## Ba-In-Al compound Ba2In5Al3 (No. 115)
r²SCAN results
modulus of rigidity (G): 24.3 GPa
elastic modulus (E): 61.8 GPa
transverse contraction ratio: 0.27
ρ: 5.60 g/cm3
bulk modulus: 45.4 GPa
universal elastic anisotropy index: 0.21

## Br4I2TeTl2 (No. 87)
r2SCAN + spin-orbit coupling results
energy separation of the spin-split valence bands: 0.00 meV
valence-band spin-splitting constant: 0.00 eV Å
CB spin splitting: 0.00 meV
spin-splitting strength α in the conduction band: 0.00 eV Å

## Sr-Ca-Rh compound Sr3Ca2Rh2 (No. 12)
r²SCAN results
number of electrons in occupied 4d states per Rh atom: 9.1
occupied Rh 4d band center relative to the Fermi level: -1.52 eV

## Ge3SSe2 (No. 12)
HSE06 + spin-orbit coupling results
electrical conductivity per relaxation time σ/τ of the undoped material at 300 K: 0.040 ×10¹⁸ per Ω m s
electrical conductivity per relaxation time σ/τ of the undoped material at 600 K: 0.72 ×10¹⁸ per Ω m s
electrical conductivity per relaxation time σ/τ of the undoped material at 900 K: 2.6 ×10¹⁸ per Ω m s

## OSeTa (No. 14)
r2SCAN+rVV10 results
number of electrons in occupied 5d states per Ta atom: 3.1
centroid of the occupied Ta 5d PDOS (E_VBM = 0): -3.75 eV
number of electrons in occupied 2p states per O atom: 4.8
centroid of the occupied O 2p PDOS (E_VBM = 0): -5.63 eV
number of electrons in occupied 4p states per Se atom: 4.3
centroid of the occupied Se 4p PDOS (E_VBM = 0): -3.06 eV

## O10Si3SrY2 (No. 2)
r²SCAN results
elastic tensor component C11: 237 GPa
elastic tensor component C12: 33.8 GPa
elastic tensor component C13: 38.7 GPa
elastic tensor component C22: 202 GPa
elastic tensor component C23: 55.0 GPa
elastic tensor component C33: 205 GPa

## antifluorite Na2S (Fm-3m)
r2SCANh results
B_0: 31 GPa
measured: bulk modulus = 49.4 GPa (antifluorite)

## Rb2HfI5Br (I4mm)
r2SCAN+rVV10 results
cell volume per atom: 40.6 Å^3/atom

## La-Ag-Zn compound LaAgZn (No. 62)
r²SCAN results
density of electronic states at ε_F: 0.59 per eV per atom

## manganese hafnium tin oxide (Mn2HfSnO6) (No. 146), 119Sn Mössbauer parameters
r²SCAN results
Sn isomer shift relative to CaSnO3 or SnO2: 0.11 mm/s
quadrupole splitting (QS) at the Sn site: -0.11 mm/s
Sn-site V_zz: 1.34 ×10²¹ V/m²
asymmetry parameter η of the Sn EFG tensor: 0.00

## silver iridium fluoride (Ag3IrF6) (No. 14), 193Ir Mössbauer parameters
r²SCAN results
δ(Ir) relative to metallic Ir: -3.12 mm/s

## AsNO (No. 24)
PBEsol results
theoretical minimum direct energy gap: 2.820 eV

## lead sulfide (PbS) (No. 63), pressurized to 4 GPa
rev-vdW-DF2 results
cell volume per atom: 23.9 Å^3/atom
measured: PbS (Fm-3m) at ambient pressure: volume = 25.86 Å³/atom (120 K, diffraction)

## Pd-Sn compound PdSn (No. 194), 119Sn Mössbauer parameters
r²SCAN results
Sn isomer shift relative to CaSnO3 or SnO2: 1.96 mm/s
quadrupole splitting (QS) at the Sn site: -0.58 mm/s
Sn-site V_zz: 6.97 ×10²¹ V/m²
asymmetry parameter η of the Sn EFG tensor: 0.00

## Al (No. 191)
r²SCAN results
B_0: 56 GPa
measured: Al (Fm-3m): bulk modulus = 75 GPa (adiabatic)

## Mg-Sc-Ag compound Mg2ScAg (No. 123)
LDA (VWN) results
average DOS within approximately ±0.4 eV of the Fermi level: 0.748 states/eV per atom